Calculated properties

Compound	Symmetry	Method	Result	measured
orthorhombic BaI2	Pnma	PBEsol	ρ_calc 5.350 g/cm³; nearest-neighbor distance averaged over all atoms 3.472 Å; a 8.770 Å; b lattice parameter 5.231 Å; lattice parameter c 10.59 Å; mean first-shell distance at the I site 3.817 Å	density 5.15 g/cm³ (C23), a = 8.922, b = 5.304, c = 10.695 Å (quoted from Brackett et al., on the paper's own axes)
SrGaSiH	P3m1	r2SCAN+rVV10	ρ_calc 4.19 g/cm³; formation energy with respect to competing phases -21 meV per atom; atomization energy per atom 3.56 eV per atom	-
Mg3Co4Ge4	Immm, #71	r2SCAN	ρ_calc 6.00 g/cm³; total density of states (TDOS) at E_F 0.57 per eV per atom	-
EuWO4Cl	C2/m, #12	r2SCAN	ρ_calc 5.61 g/cm³; atomization energy per atom 5.85 eV per atom	-
NbW	Fd-3m	r2SCAN	ρ_calc 13.73 g/cm³; formation energy with respect to competing phases -17 meV per atom; atomization energy per atom 7.26 eV per atom; total density of states (TDOS) at E_F 0.65 per eV per atom	-
Sn2Mo3O8	Cm, #8	r2SCAN+rVV10	ρ_calc 5.72 g/cm³; formation energy with respect to competing phases 57 meV per atom; atomization energy per atom 5.56 eV per atom	-
LiMnSb	R-3m	r2SCAN	ρ_calc 4.48 g/cm³; formation energy with respect to competing phases 38 meV per atom; atomization energy per atom 2.93 eV per atom	-
Lu4Nb2O11	P2, #3	PBE	ρ_calc 7.98 g/cm³; formation energy with respect to competing phases 97 meV per atom; atomization energy per atom 6.96 eV per atom	-
UNiGe	Pnma, #62	r2SCAN	ρ_calc 11.41 g/cm³; formation energy with respect to competing phases -61 meV per atom; atomization energy per atom 5.19 eV per atom; total density of states (TDOS) at E_F 0.67 per eV per atom	-
InF3	R-3c	r2SCAN	ρ_calc 4.78 g/cm³; formation energy with respect to competing phases -918 meV per atom	density 4.39 g/cm³ (hexagonal, 298 K)
GeMo2Si3N8	P3m1, #156	r2SCAN	ρ_calc 5.12 g/cm³; formation energy with respect to competing phases -2 meV per atom; atomization energy per atom 5.72 eV per atom	-
TiNi2Zn	Fm-3m, #225	r2SCAN	ρ_calc 7.80 g/cm³; formation energy with respect to competing phases -16 meV per atom; atomization energy per atom 4.28 eV per atom; total density of states (TDOS) at E_F 0.66 per eV per atom	-
Sr2YH7	Immm, #71	rev-vdW-DF2	ρ_calc 3.51 g/cm³	-
Na3O(CN)	R3m	r2SCAN	ρ_calc 2.04 g/cm³; formation energy with respect to competing phases 99 meV per atom; atomization energy per atom 3.90 eV per atom	-
zirconia	P2_1/m, #11	PBE	ρ_calc 5.65 g/cm³; formation energy with respect to competing phases 16 meV per atom; atomization energy per atom 7.55 eV per atom	ZrO2 (phase not stated): density 5.68 g/cm³ (powder, 298 K), cohesive energy 7.573 eV per atom (heats of formation)
2H-LiNbSe2	-	r2SCAN	ρ_calc 5.87 g/cm³; formation energy with respect to competing phases -28 meV per atom; atomization energy per atom 4.51 eV per atom	-
LaYCoN3	Imm2, #44	r2SCAN	ρ_calc 6.66 g/cm³; formation energy with respect to competing phases 62 meV per atom; atomization energy per atom 5.65 eV per atom; total density of states (TDOS) at E_F 0.20 per eV per atom	-
lead bromide	P2_1/m, #11	r2SCAN	ρ_calc 5.95 g/cm³; formation energy with respect to competing phases -378 meV per atom; atomization energy per atom 2.89 eV per atom	PbBr2 (Pnma): density 6.66 g/cm³ (298 K), cohesive energy 2.4 eV per atom
EuAuBi	P6_3mc, #186	r2SCAN	ρ_calc 11.05 g/cm³; formation energy with respect to competing phases 11 meV per atom; atomization energy per atom 3.45 eV per atom; total density of states (TDOS) at E_F 0.12 per eV per atom	-
RbGe2F5	Ima2, #46	r2SCAN+rVV10	ρ_calc 3.52 g/cm³; formation energy with respect to competing phases 113 meV per atom; atomization energy per atom 4.11 eV per atom	-
Hf5Si3	P6_3/mcm, #193	r2SCAN	ρ_calc 11.05 g/cm³; formation energy with respect to competing phases 38 meV per atom; atomization energy per atom 6.51 eV per atom; total density of states (TDOS) at E_F 0.36 per eV per atom	density 10.83 g/cm³ (Mn5Si3 type)
CsCr2OS2	Pmma, #51	r2SCAN	ρ_calc 4.42 g/cm³; formation energy with respect to competing phases 11 meV per atom; atomization energy per atom 4.21 eV per atom; total density of states (TDOS) at E_F 0.22 per eV per atom	-
manganosite (manganese(II) oxide)	-	r2SCAN+U+rVV10	ρ_calc 5.43 g/cm³; formation energy with respect to competing phases -65 meV per atom	density 5.37 g/cm³ (cubic, 298 K)
Ba2ZnSb2	Ibam, #72	r2SCAN	ρ_calc 5.36 g/cm³; formation energy with respect to competing phases -64 meV per atom; atomization energy per atom 3.21 eV per atom	-